Simulation summary

Crystal	Symmetry	System	Theory	ΔG_pbx (pH 7, 0 V) [eV per atom]	Dissolved plus gaseous atom fraction on an O- and H-free basis (pH = 7, E = 0 V) [%]	Volume ratio of oxygen-containing solid products to the parent phase at pH 7 and 0 V
Ga2Ge5Rh3	I4/mmm	pH: 7	a Pourbaix diagram (r2SCAN, with tabulated energies of ions and oxides)	0.34	20	0.3